DFT results

[r2SCAN+rVV10 with HSE06 band edges] C2/c ZrMo2O8(001) contacted by Fm-3m HfN(100) (remark: this method failed a lab check: a barrier's change between two metals on one substrate): Schottky barrier Φn = 0.44 eV, Schottky barrier Φp = 3.89 eV
[SOGGA] CuGeNO(010) in Pmc21, thickness t = 20.2 Å: surface ionisation energy = 5.34 eV
[r2SCAN+D3(BJ)] C18H16O4S2 in P21/c, at a pressure of 2 GPa (remark: doubtful: the cell isn't fully relaxed): average volume per atom = 8.8 A^3/atom [observed: C18H16O4S2 (P21/c) at ambient pressure: volume 10.39 Å³/atom (293 K, diffraction)]
[r²SCAN] NbRu2 in P63/mmc: calculated band-gap energy = 0.00 eV
[r²SCAN] ordered Ba1.5Sr0.5CaWO6 in P1, for T = 300 K: phononic part of the thermal conductivity = 1.1 W/m·K, isotopically pure lattice thermal conductivity = 1.1 W/m·K, lattice thermal conductivity at a grain size of 100 nm = 1.0 W/m·K, phononic thermal diffusivity = 0.48 mm²/s, CV per unit volume = 2.31 MJ/(m³ K), anharmonic phonon line width in % of frequency (heat-capacity-weighted average) = 6.1
[r²SCAN] AgAlLa in Imm2: interband part of Im ε(ω) at a photon energy of 0.5 eV = 47, interband part of Im ε(ω) at a photon energy of 0.75 eV = 50, interband part of Im ε(ω) at a photon energy of 1 eV = 35, interband part of Im ε(ω) at a photon energy of 1.25 eV = 32, interband part of Im ε(ω) at a photon energy of 1.5 eV = 26, interband part of Im ε(ω) at a photon energy of 2 eV = 20
[r2SCAN+rVV10 with HSE06 band edges] BH7LiN in Pnma, C_N: zero-phonon line for hole capture in charge state -1 = 5.18 eV, lattice relaxation energy for hole capture by the -1 charge state = 1.75 eV, PL peak position for radiative hole capture by the -1 charge state = 3.43 eV, luminescence band width at 300 K for capture of a hole by the defect with charge -1 = 1.03 eV
[r2SCAN+rVV10] AlAu2Te3 in Cc: C44 = 8.0 GPa, C55 = 13.0 GPa, C66 = 16.3 GPa, C15 = 6.5 GPa, C25 = -6.1 GPa, C35 = -2.3 GPa
[r²SCAN] Y3Sc4Rh4 in Immm: plasma frequency = 2.41 eV, RMS Fermi velocity = 2.65 ×10⁵ m/s, ρ·λ = 25.7 ×10⁻¹⁶ Ω m², minimum plasma frequency = 2.06 eV, largest principal plasma frequency = 2.63 eV, product of bulk resistivity and mean free path (ρ0λ) along the optimal axis = 22.2 ×10⁻¹⁶ Ω m²
[r2SCAN+rVV10] H9Si3N in P-1: distance to the convex hull = 28 meV per atom, cohesion energy = 3.25 eV per atom, density ρ = 1.20 g cm⁻³
[MS-PBEl] CaO3Ta in R3c (remark: doubtful: it includes the strain energy of another functional's geometry): heat of formation = -2.72 eV per atom
[r2SCAN+rVV10] Pb3Se8U2 in C2/m: average volume per atom = 31.1 A^3/atom
[r2SCAN+U] Co2O6ScSn in R3: E_VBM − E_VBM(opposite spin) = 0.10 eV, absolute difference between majority- and minority-spin CBM energies = 0.21 eV
[r2SCAN+rVV10] F3OTa in Cmcm: cV(298 K) = 0.391 kJ/(kg K)
[r²SCAN] MgNa2O7P2 in R32: distance to the convex hull = 85 meV per atom, cohesion energy = 5.06 eV per atom, density ρ = 2.53 g cm⁻³
[r2SCAN+rVV10] BiCdCsTe3 in Cmcm: energy separation ΔE to the next valence band = 0.05 eV
[r²SCAN] GeHfIr in Pnma: 4p orbital population per Ge atom (occupied states) = 3.0, centre of gravity of the occupied Ge 4p states with respect to the Fermi energy = -4.43 eV
[r2SCAN shifted to the HSE06 gap] NbO6OsRb in Cm: RI (long-wavelength limit) = 2.59, optical dielectric constant = 6.70, optical constant n at 589 nm = 3.85, Δn(λ → ∞) = 0.531, double refraction for 589 nm light = 3.018, photon energy hν at the 1 per micron onset of direct absorption = 1.41 eV
[r²SCAN] CaCuMg14O16 in Pmmm: Ca RMS displacement per axis at 298 K = 0.058 angstrom, Cu RMS displacement per axis at 298 K = 0.065 angstrom, Mg RMS displacement per axis at 298 K = 0.066 angstrom, O RMS displacement per axis at 298 K = 0.067 angstrom
[r²SCAN] Ca3Ga2Ge4 in C2/m: C46 = 4.5 GPa
[SevenNet-l3i5+D3(BJ) (machine-learned potential)] S2SeTe3Zn6 in P1: lowest optical phonon frequency at Γ (imaginary shown as negative) = 44.90 1/cm
[HSE06+D3] C2CuN3 in Cmcm, [001] axis strained uniaxially by +2% (remark: doubtful): hole effective mass (harmonic mean over directions) = 1.090 m_0
[r²SCAN] B10Ni19Tb3 in C2/m (remark: 4f levels left out): calculated band-gap energy = 0.00 eV
[r²SCAN] InLu2(10-12) in P63/mmc: work function = 3.63 eV
[r2SCAN + spin-orbit coupling] Ba3Cl8Sn in I4/mmm: valence-band spin-splitting energy = 0.00 meV, k-linear spin-splitting coefficient of the valence band = 0.00 eV Å, spin splitting of the conduction band = 0.00 meV, conduction band spin splitting parameter αc = 0.00 eV Å
[EV93] AuCuIn4 in P4/mmm, (101) surface, 3.7 Å film (remark: doubtful): work function = 3.34 eV
[r²SCAN] La2CoIr3Si4 in P-4m2: EFG tensor eigenvalue Vzz for La = 5.84 ×10²¹ V/m², EFG asymmetry parameter η at the La site = 0.34, magnitude of the La quadrupole coupling constant = 29.1 MHz, frequency of the uppermost La NQR line = 6.16 MHz, EFG tensor eigenvalue Vzz for Co = -1.81 ×10²¹ V/m², EFG asymmetry parameter η at the Co site = 0.00
[r2SCAN + spin-orbit coupling] C12H16N6O20Zn in P-1: valence-band spin-splitting energy = 0.00 meV, k-linear spin-splitting coefficient of the valence band = 0.00 eV Å, spin splitting of the conduction band = 0.00 meV, conduction band spin splitting parameter αc = 0.00 eV Å
[r2SCAN with HSE06 band edges] ordered PbZr0.2Ti0.8O3 in Cmm2, Al_Ti, site 4e, (x, y, z) = (0, 0.1, 0.45), μ limit with the lowest defect E_form: ΔEf(q = 0) with the Fermi energy at the VBM = 1.45 eV, ΔEf(q = -1) with the Fermi energy at the VBM = 1.64 eV
[HSE06] Ca2AuBi in Fm-3m (remark: doubtful: the gap is so narrow that the bands may be crossed or inverted): calculated band-gap energy = 0.06 eV
[r²SCAN] S2TaV5 in Immm (remark: metallic, and in good metals electrons carry most of the heat): bulk modulus divided by modulus of rigidity = 1.87, longitudinal speed of sound = 6.14 km/s, transverse acoustic velocity = 3.43 km/s, average sound velocity = 3.82 km/s, ΘD = 474 K, κph,min = 1.3 W/m·K
[r²SCAN] Cr4Fe3MnZr4 in Amm2: 3d orbital population per Fe atom (occupied states) = 6.7, centre of gravity of the occupied Fe 3d states with respect to the Fermi energy = -2.65 eV